1. ScCl₃ (P6₃/mmc): HSE06+D3 ΔE_f -2.3 eV atom⁻¹ [expt.: ScCl3 (R-3): formation enthalpy -930 kJ/mol (298 K, thermochemical tables)]
2. Li3Fe5O12 (R3): r²SCAN ΔE_f -1.6 eV atom⁻¹
3. NaLi₂As (Fm3̄m): r²SCAN ΔE_f -0.7 eV atom⁻¹
4. In₃PSb₂ (Imm2): SCAN ΔE_f -0.2 eV atom⁻¹
5. WPt (Pmma), NM calculation: r²SCAN+rVV10 ΔE_f -0.3 eV atom⁻¹
6. Cu₅FeS₄ (P4̄2m): r²SCAN ΔE_f -0.3 eV atom⁻¹ [expt.: Cu5FeS4 (bornite, Pbca): formation enthalpy -354.9 kJ/mol (298.15 K)]
7. ScInN₂ (P4/nmm): SCAN (remark: doubtful: it includes the strain energy of another functional's geometry) ΔE_f -1.0 eV atom⁻¹
8. AlOI (Pmmn): r²SCAN+D4 ΔE_f -2.0 eV atom⁻¹
9. KRuO₃ (R3̄c): r²SCAN ΔE_f -1.4 eV atom⁻¹
10. W₂SeTe₃ (Imm2), Imm2 site ordering, fraction of unlike pairs = 29%: MACE-MPA-0 (machine-learned potential) (remark: doubtful: it includes the strain energy of another functional's geometry) ΔE_f -0.2 eV atom⁻¹
11. Sc₂Be₁₇ (R3̄m): GGA-PBE ΔE_f -0.2 eV atom⁻¹
12. GaAl (I4/mmm): GGA-PBEsol ΔE_f 0.0 eV atom⁻¹